Computed values

crystal	symmetry	system	method	remark	result	observed
LaBi$_2$O$_6$	P-31m	-	r²SCAN	-	computed E$_{gap}$ 0.00 eV	-
Na$_5$Ti$_3$O$_8$	F222	-	r²SCAN	-	volume 10.7 Å3/atom	-
ordered In$_{0.5}$Ga$_{0.5}$As$_{0.5}$Sb$_{0.5}$(11-20) surface	R3m	6.6 Å film	RPBE	-	computed E$_{gap}$ 0.25 eV	-
ZrMoP	P-62m	-	r²SCAN	-	D$_{calc}$ 7.57 g cm⁻³; energy relative to competing phases -33 meV atom⁻¹; cohesive energy per atom 5.97 eV atom⁻¹; density of states at the Fermi energy 0.40 per eV per atom	-
KFe$_3$TiO$_7$	P312	-	r2SCAN+U	-	maximum on-site magnetic moment 3.96 Bohr magnetons; energy change from FM to the most stable non-FM ordering -238.6 meV per magnetic atom	-
KNa$_2$CuO$_2$	I4mm	at 12 GPa	PET-OMat-S+D3(BJ) (machine-learned potential)	-	volume 13.5 Å3/atom	-
Ba$_2$NHI$_2$	P2$_1$/c	-	r2SCAN+rVV10	-	bulk modulus B 25 GPa	-
Ho$_2$CF$_2$	P-3m1	-	r²SCAN	-	formation energy -2.75 eV atom⁻¹	-
Li6CdTl5	P3m1	Al substituting for Li (site 6 of 6), 4.17% Al	GGA-PBEsol	-	lattice parameter a 4.773 Å; unit cell dimension c 12.31 Å; doped-site bond distance d$_{avg}$, averaged over the 8 nearest neighbours 2.939 Å; change in cell volume per atom 0.446 %	-
zinc-blende CdTe	F-43m	at 4 GPa	PET-MAD-S 1.6+D3(BJ) (machine-learned potential)	-	volume 31.8 Å3/atom	CdTe (F-43m) at ambient pressure: volume = 34.01 Å³/atom (diffraction)
LiMn2AsO6	R3	-	r2SCAN+U	-	net magnetic moment μ 0.80 Bohr magnetons per atom	-
hexagonal diamond (carbon)	-	-	GGA-PBE	-	volume 5.7 Å3/atom	volume = 5.66 Å³/atom (diffraction)
NiRuIr	Imm2	-	r²SCAN	-	D$_{calc}$ 15.25 g cm⁻³; energy relative to competing phases 28 meV atom⁻¹; cohesive energy per atom 6.03 eV atom⁻¹; density of states at the Fermi energy 0.86 per eV per atom	-
LiNCO	R3m	-	GGA-PBEsol	-	lowest zone-centre optic mode frequency (negative when imaginary) 88.81 cm-1	-
CdSn$_2$O$_3$	C2/m	fluorine substitutional on oxygen (next to 1 Cd and 3 Sn), 1 in 18	r2SCAN+D3(BJ)	-	lattice parameter a 10.03 Å; cell length b 5.475 Å; unit cell dimension c 8.486 Å; doped-site bond distance d$_{avg}$, averaged over the 4 nearest neighbours 2.427 Å; change in cell volume per atom 1.194 %	-
Pb$_3$STe$_2$	I4/mmm	+2.4% uniaxial strain along [001], other dimensions held	HSE06@PBE	-	computed E$_g$ (direct) 0.421 eV	-
BeV$_2$O$_6$	C2	-	r²SCAN	-	volume 13.9 Å3/atom	-
BaH$_2$SeI$_2$	Pnma	-	r²SCAN	-	shear modulus 7 GPa; tensile modulus 18 GPa	-
Ag$_3$Sn$_2$Sb	P6$_3$/mmc	-	r²SCAN	-	volume-normalized absorption cross-section of a small spherical particle in water, averaged over λ = 700–1350 nm 2.3 μm² per μm³; volume-normalized absorption cross-section of a small spherical particle in water, averaged over λ = 400–700 nm 12.0 μm² per μm³	-
hexagonal close-packed rhenium	-	-2.4% biaxial strain in the (0001) plane	EAM (force field)	-	lowest zone-centre optic mode frequency (negative when imaginary) 119.9 cm-1	-
Na$_2$Li$_4$CoO$_4$	P4$_2$/nmc	-	r²SCAN	-	formation energy -1.54 eV atom⁻¹	-
CsAu$_3$S$_2$	P-3m1	-	PET-OMAD-S (machine-learned potential)	-	formation energy -0.45 eV atom⁻¹	-
SrHfF6	P-31c	-	HSE	-	computed smallest direct gap 9.45 eV; D$_{calc}$ 4.16 g cm⁻³; energy relative to competing phases 23 meV atom⁻¹	-
MnPb8O	Pmmn	-	r²SCAN	-	D$_{calc}$ 10.31 g cm⁻³; energy relative to competing phases 66 meV atom⁻¹; cohesive energy per atom 3.18 eV atom⁻¹; density of states at the Fermi energy 0.43 per eV per atom	-
MoZr$_2$C$_2$N	P3m1	-	GGA-PBE	-	DOS near E$_F$ (about ±0.2 eV) 0.370 states/eV per atom	-
BaTa2O3(AsO4)2	R32	-	r²SCAN	-	volume 14.6 Å3/atom	-
AuAlGa	F-43m	1 + 1 superlattice	PBE+D3(BJ)	-	volume 18.3 Å3/atom	-
KAcZr$_2$O$_6$	Cm	-	HSE	-	computed smallest direct gap 5.17 eV	-
Hf$_2$PS	P-6m2	-	r²SCAN	-	maximum on-site magnetic moment 0.12 Bohr magnetons; saturation magnetization 0.11 T; absolute spin polarisation at the Fermi level 66 %; energy change from FM to the most stable non-FM ordering 6 meV per magnetic atom	-
B1 magnesium oxide(001) surface	-	6.2 Å film	r²SCAN	-	computed E$_g$ (direct) 4.152 eV	bulk MgO (magnesia, Fm-3m): band gap = 7.8 eV
potassium hexafluorotantalate	P4$_2$/mcm	-	DD-r2SCANH with spin-orbit coupling	-	computed E$_{gap}$ 12.47 eV	-
NbMo$_3$S$_3$Se$_2$Te$_3$	Pm	-	rev-vdW-DF2	doubtful	DOS near E$_F$ (about ±0.4 eV) 0.312 states/eV per atom	-